Simulation summary

We ran r²SCAN with HSE06 band edges on the point defect Al(Sc) in ordered Sc0.25Al0.75N (Cm) (remark: further charges may be stable; Its formation energy is below zero at every Fermi level, so either the crystal takes up this defect in bulk, or a competing phase that would limit it isn't listed) and found that its transition level above valence band (+1/0) is 0.44 eV and its transition level below conduction band (+1/0) is 4.58 eV. When LuMnCo (Imma) is calculated with r2SCAN, the lead of parallel spins with both orders on one structure is 61.7 meV per magnetic atom, the change of the lead of parallel spins for each 1% more volume is -0.59 meV per magnetic atom, the excess volume of parallel spins over the opposed order is -0.42 % and the size of the moments with parallel spins over that in the opposed order is 1.05. When BaCa2In6O12 (P-6) is calculated with r2SCAN, the elastic constant (C11) is 234 GPa, the elastic constant (C12) is 107 GPa, the elastic constant (C13) is 94.5 GPa, the elastic constant (C33) is 297 GPa and the elastic constant (C44) is 59.6 GPa. We ran r²SCAN with HSE06 band edges on C on O's site in moganite (SiO2) (C2/c) (site 8f at 0.21 0.43 0.69, in the growth that favours it most) (remark: further charges may be stable) and found that its formation energy with Fermi level at valence band top (charge +1) is 2.56 eV, its formation energy with Fermi level at valence band top (charge 0) is 4.01 eV and its formation energy with Fermi level at valence band top (charge -1) is 9.04 eV. We ran r2SCAN on Hf3ZnC2 (P63/mmc) and found that its states at the Fermi level is 0.27 per eV per atom. We ran HSE06 + SOC on free carriers (electrons) in YPSe3S (P-1) and found that its Seebeck coefficient at 900 K (doping 1e+18 per cm³) is -681 μV/K, its Seebeck coefficient at 900 K (doping 1e+19 per cm³) is -483 μV/K, its Seebeck coefficient at 900 K (doping 1e+20 per cm³) is -288 μV/K and its Seebeck coefficient at 900 K (doping 1e+21 per cm³) is -115 μV/K. We ran r²SCAN+rVV10 on RhBr2Cl (Fddd) and found that its electron mass (along a) is 1.9 m_e, its electron mass (along b) is 3.0 m_e and its electron mass (along c) is 7.0 m_e. We ran r2SCAN on ordered Cs1.5Na0.5Re3C3N3S4 (Pmna) and found that its mean electron mass is 12.00 m_e. We ran r²SCAN + SOC on electrons in Tl3VSe4 (I-43m) and found that its highest power factor over relaxation time (300 K) is 25 ×10¹⁰ W/(m K² s), its highest power factor over relaxation time (600 K) is 38 ×10¹⁰ W/(m K² s) and its highest power factor over relaxation time (900 K) is 43 ×10¹⁰ W/(m K² s). We ran r²SCAN+rVV10 on Cs2Ce2HfS6 (C2/m) and found that its effective density of valence states at 300 K is 1.1e+21 per cm³, its distance to the next valence band of its spin is 0.00 eV and its distance to the valence top of the other spin is 2.01 eV. When Mg5Pd2Ga5 (C2/m) is calculated with r2SCAN, the unscreened plasma energy of free electrons is 5.73 eV, the least unscreened plasma energy over polarisations is 4.94 eV, the lowest plasmon is 13.20 eV, the plasmonic quality −ε1/ε2 at 633 nm is 0.66, the sunlight absorbed by an opaque piece is 27 % and the daylight through a 10 nm film is 19 %. We ran r²SCAN+rVV10 on the (0 1 0) facet of V2TiMoO8 (Cmm2) (9.9 Å thick) and found that its theoretical band gap is 0.00 eV. We ran r²SCAN+rVV10 on the (0001) surface of CaCuP (P63/mmc) and found that its work function is 2.22 eV. When Y2O2Se (I4/mmm) is calculated with r2SCAN, the mean Bader basin volume (Y) is 13.7 Å³, the mean Bader basin volume (O) is 12.8 Å³ and the mean Bader basin volume (Se) is 35.0 Å³. We ran r2SCAN on Co4Ga (I4/m) and found that its theoretical band gap is 0.00 eV. When ZnInGaSe2S2 (C2) is calculated with r2SCAN (remark: signs depend on the cell's orientation), the Pockels coefficient (r43) is -3.60 pm/V, the Pockels coefficient (r61) is 3.30 pm/V, the Pockels coefficient (r32) is -3.18 pm/V, the Pockels coefficient (r12) is 3.08 pm/V, the Pockels coefficient (r63) is 0.28 pm/V and the Pockels coefficient (r52) is 0.27 pm/V. When Sr2MnMoO6 (P21/c) is calculated with r²SCAN+U, the electrons per atom (filled shells, Mn 3d) is 5.1, the band centre from the valence band top (filled shells, Mn 3d) is -2.46 eV, the electrons per atom (filled shells, Mo 4d) is 3.3, the band centre from the valence band top (filled shells, Mo 4d) is -5.56 eV, the electrons per atom (filled shells, O 2p) is 5.1 and the band centre from the valence band top (filled shells, O 2p) is -3.52 eV. We ran PET-OMat-S (machine-learned potential) on Ti6RuTeSe (P-6) and found that its elastic constant C44 is 52.79 GPa, its Poisson's ratio (Hill average) is 0.346, its longitudinal speed of sound in a polycrystal is 5.313 km/s, its transverse speed of sound in a polycrystal is 2.576 km/s and its elastic Debye temperature is 334.6 K. When YSc4Al2 (R-3m) is calculated with r2SCAN, the mean Bader basin volume (Y) is 18.5 Å³, the mean Bader basin volume (Sc) is 17.4 Å³ and the mean Bader basin volume (Al) is 35.5 Å³. When ordered SbTe0.5Se2.5 (Cmcm) is calculated with r²SCAN+rVV10 (remark: has imaginary modes; may be too low, without LO-TO splitting), the highest phonon frequency is 224 cm-1. We ran r²SCAN with HSE06 band edges on the point defect V(O) in SrGa2O4 (P21/c) (4e site (0.45, 0.14, 0.47)) (remark: further charges may be stable) and found that its zero phonon line (hole capture at charge +1) is 2.58 eV and its classical barrier to nonradiative capture (hole capture at charge +1) is 0.03 eV. We ran r²SCAN+rVV10 on GdYH2I4 (P-6m2) and found that its shear modulus is 16.2 GPa, its Young's modulus is 40.5 GPa, its Poisson ratio is 0.25, its density is 5.85 g/cm³, its hydrostatic bulk modulus is 22.9 GPa and its universal anisotropy index is 3.5. We ran HSE06 on Cu2CdSiTeS3 (Pmn21) and found that its theoretical band gap is 1.59 eV. We ran HSE06 + SOC on p-type carriers in CaAgInF6 (P42nm) and found that its Seebeck coefficient at 900 K (doping 1e+18 per cm³) is 828 μV/K, its Seebeck coefficient at 900 K (doping 1e+19 per cm³) is 629 μV/K, its Seebeck coefficient at 900 K (doping 1e+20 per cm³) is 430 μV/K and its Seebeck coefficient at 900 K (doping 1e+21 per cm³) is 227 μV/K. When Tl2ZnCoF6 (Fm-3m) is calculated with r²SCAN+U, the volume is 14.1 Å³/atom. We ran r²SCAN+rVV10 on La6CoPt2Br3 (C2/m) and found that its electrons per atom (filled shells, La 5d) is 2.1, its band centre from the Fermi level (filled shells, La 5d) is -2.31 eV, its electrons per atom (filled shells, La 4f) is 0.2, its band centre from the Fermi level (filled shells, La 4f) is -2.34 eV, its electrons per atom (filled shells, Co 3d) is 7.9 and its band centre from the Fermi level (filled shells, Co 3d) is -1.86 eV. When glassy BN:H (49 at.% B, 21 at.% N and 30 at.% H, ρ = 2.651 g/cm³) is calculated with r²SCAN+rVV10 (remark: a learned potential made the glass; the glass is under strong stress), the pressure is 30.1 GPa. We ran r²SCAN + SOC on C18H20O4 (P-1) and found that its valence spin splitting is 0.00 meV, its valence spin splitting coefficient α is 0.00 eV Å, its conduction spin splitting is 0.00 meV and its conduction spin splitting coefficient α is 0.00 eV Å. When ZrNiAl2 (Pnma) is calculated with r2SCAN, the interband ε2 (0.5 eV) is 49, the interband ε2 (0.75 eV) is 47, the interband ε2 (1 eV) is 47, the interband ε2 (1.25 eV) is 37, the interband ε2 (1.5 eV) is 26 and the interband ε2 (2 eV) is 20. As measured, CaTa2O6 (Pnma) has a volume of 12.41 Å³/atom (diffraction). We ran HSE06 on CaTa2O6 (Pbcn) and found that its volume is 12.7 Å³/atom. When cubic HfRu(100) on a tetragonal WO3(001) substrate is calculated with r²SCAN+rVV10 with HSE06 band edges (remark: this method failed a lab check: a barrier's change between two metals on one substrate), the electron barrier is -0.84 eV and the hole barrier is 2.50 eV. When Ca vacancy in wollastonite (CaSiO3) (P-1) (site 2i at 0.03 0.25 0.01, in the growth that favours it most) is calculated with r²SCAN with HSE06 band edges, the formation energy with Fermi level in mid gap is 1.42 eV.